DFT (r2SCAN) predicts that Y3Cu2Ge4 in C2/m has a mean imaginary part of the interband dielectric function from 800 to 2500 nm of 23. hybrid DFT (HSE06) predicts that rhombohedral Nb2MgC in R-3m has a calculated bandgap of 0.00 eV. r2SCAN+rVV10 gives CoSi2(111) [Fm-3m]/PdTe2(0001) [P-3m1] a work of separation (WoS) of 0.910 J/m^2, a shortest film–substrate distance of 2.60 Å and a work function of CoSi2 minus that of PdTe2 of 0.0551 eV. r2SCAN+rVV10 gives trigonal SnErKI6 in P312 a n(K 3p) per atom summed over filled states of 6.0, a K 3p-band center vs. VBM (occupied states) of -13.30 eV, a n(Er 5d) per atom summed over filled states of 1.8, a n(Sn 5s) per atom summed over filled states of 2.0, a Sn 5s-band center vs. VBM (occupied states) of -5.06 eV and a n(Sn 5p) per atom summed over filled states of 1.6. r2SCAN+rVV10 gives hexagonal Ba3Ti3O12B2 in P-62m an average volume per atom of 12.7 Å^3/atom. In the lab, Ba3Ti3O12B2 (P-62m) shows a volume of 13.03 Å³/atom (diffraction). Stillinger-Weber (force field) predicts that Cd3Hg2Zn2Te7 in R3m has a lowest zone-center optical phonon frequency (negative if imaginary) of 18.80 cm⁻¹. r2SCAN+U predicts that orthorhombic Pu2CdMgO8 in Cmmm has an average partial charge on magnesium by Bader partitioning of 1.78 e, an average partial charge on cadmium by Bader partitioning of 1.41 e, an average partial charge on plutonium by Bader partitioning of 2.71 e and an average partial charge on oxygen by Bader partitioning of -1.08 e. DFT-PBEsol gives RbK4CuBi2 in R-3m a stiffness matrix element C13 of 4.23 GPa, a stiffness matrix element C33 of 37.51 GPa, a stiffness matrix element C44 of 0.93 GPa and a Voigt-Reuss-Hill Poisson ratio ν_VRH of 0.364. DFT (r2SCAN) predicts that trigonal Sn6Pt2Pd in P-3m1 has a n(Sn 5p) per atom summed over filled states of 2.5 and an occupied Sn 5p band centre relative to EF of -3.95 eV. hybrid DFT (HSE06) gives monoclinic indium gallium zinc oxide in P21/m an E_form of -1.73 eV/atom. r2SCAN with HSE06 band edges predicts that As on Mg's site in Mg2AsN3 in Cmc21 (remark: further charges may be stable) has a zero-phonon transition energy for electron capture by the q = +3 defect of 2.74 eV, a Franck–Condon relaxation energy on electron trapping by the +3 charge state of 1.26 eV, a mean energy of the phonons coupled to electron capture by a center of charge +3 of 49 meV, a Huang–Rhys factor (lower bound) for electron capture in the +3 charge state of 25.5, a classical ΔEb for nonradiative electron capture at charge +3 of 0.43 eV and an emission peak energy for radiative electron capture in charge state +3 of 1.48 eV. hybrid DFT (HSE06) gives Tl4InP3S3 in Pmm2 a calculated bandgap of 0.58 eV. DFT (r2SCAN) predicts that trigonal Pt4Pd7Ru in P-3m1 has an E_form of 0.00 eV/atom. r2SCAN+SOC predicts that Sc2CdS4 thiospinel has an intrinsic carrier density at 900 K of 1.8e+16 per cm³. r2SCAN+rVV10 gives monoclinic CrTeSe4 in P2/m (300 K) a median free path ℓ of the phonons that carry heat of 49 nm, a median speed of heat-carrying phonons of 2.2 km s⁻¹ and a thermal-conductivity-weighted median phonon lifetime of 21 ps. DFT (r2SCAN) gives hexagonal Be19SiN10S2 in P63/mmc a density ρ of 2.66 g/cm3 and a cohesive energy per atom of 5.01 eV/atom. r2SCAN+rVV10 gives rhombohedral YbBaAsCl in R3m a local magnetic moment on Yb of 0.07 μ_B. hybrid DFT (HSE06) predicts that Sb substituting for Bi in Zr6FeBi2 in P31m (1 in 6) (remark: doubtful: a reported test of magnetic order or of stability may not show what is said of it) has a substitution energy of -1.29 eV. DFT (r2SCAN) predicts that trigonal strontium dodecahydro-closo-dodecaborate in P31c has a me* in the ab plane of 1.6 m_0 and an electron effective mass along the c axis of 1.4 m_0. DFT (r2SCAN) gives a rhombohedral ZnBa3O4(0001) slab in R-3c (remark: may be polar) a γ_surf of 0.75 J/m^2. r2SCAN+rVV10 predicts that monoclinic ULa2Ba3As6 in C2/m has a conduction-band effective mass of 21.00 m_0. DFT (r2SCAN) gives monoclinic KCO2N3 in P21/c an rms atomic displacement of potassium per Cartesian direction at 0 K of 0.068 Å, an rms atomic displacement of carbon per Cartesian direction at 0 K of 0.071 Å, an rms atomic displacement of oxygen per Cartesian direction at 0 K of 0.082 Å and an rms atomic displacement of nitrogen per Cartesian direction at 0 K of 0.074 Å. hybrid DFT (HSE06) gives V_Y^{0} (next to 2 As, 1 Ga and 3 Se) in monoclinic GaY6As2Se3 in C2/m (36-atom supercell, elemental reference states) (remark: doubtful: it includes the strain energy of another functional's geometry) a formation energy E_f of 3.35 eV. DFT (r2SCAN) predicts that cubic RhCo5S8 in F-43m has a shear modulus G of 58.1 GPa, a modulus of elasticity in tension of 149 GPa, a transverse contraction ratio of 0.28, a density ρ of 5.14 g/cm3, a hydrostatic bulk modulus of 114 GPa and a universal anisotropy factor AU of 0.01. PET-MAD-S 1.6 (machine-learned potential) predicts that rhombohedral Li2RbSbBr6 in R-3 ((0001) in-plane biaxial strain of +1.6%, no out-of-plane cell relaxation) has a lowest zone-center optical phonon frequency (negative if imaginary) of 36.46 cm⁻¹. r2SCAN+rVV10 predicts that monolayer SnS2 on Sc(0001) (remark: the sheet didn't stay whole) has an energy per unit area to separate the interface into unrelaxed slabs of 9.665 J/m^2, a sheet-to-surface distance of 1.301 Å, a WF of the contact of 3.672 eV and a ΔE_vac on adding the sheet of 2.334 eV. r2SCAN with HSE06's shift gives amorphous Zr-doped SiO2 (21 cation % Zr) (remark: a learned potential made the glass) a calculated optical gap E_opt from Tauc extrapolation of 5.907 eV and a refractive index at 633 nm of 1.573. DFT (r2SCAN) predicts that cubic GaCo4Y in F-43m has a magnetisation μ0M of 0.89 T and a spin polarization ratio at the Fermi level of -52 %. Experimentally, GaCo4Y (alloy, P6/mmm) has a saturation moment per atom of 0.7167 μB (4 K, magnetisation to 9 T). DD-RSH-CAM predicts that orthorhombic CaSrO2 in Pnma has a calculated bandgap of 6.11 eV. HSE06 fit to orders predicts that trigonal Cr5Ba5O14 in P-3m1 (transition: Curie) has a TC^MFA (HSE06 total-energy mapping) of 329 K, a Curie–Weiss temperature ΘCW from a spin-model fit to HSE06 energies of magnetic orders of -264 K and a spin-wave bandwidth (HSE06, total-energy mapping) of 83 meV. r2SCAN+rVV10 with HSE06 band edges predicts that a film of BaCu2Se2(101) [Pnma] on CdSe(10-10) [P63mc] has a VBO (BaCu2Se2 relative to CdSe) of 1.09 eV and a CBO (BaCu2Se2 relative to CdSe) of 1.32 eV. r2SCAN+rVV10 predicts that monoclinic PuCeBr6 in C2/m has a magnetic moment of 0.75 μB/atom.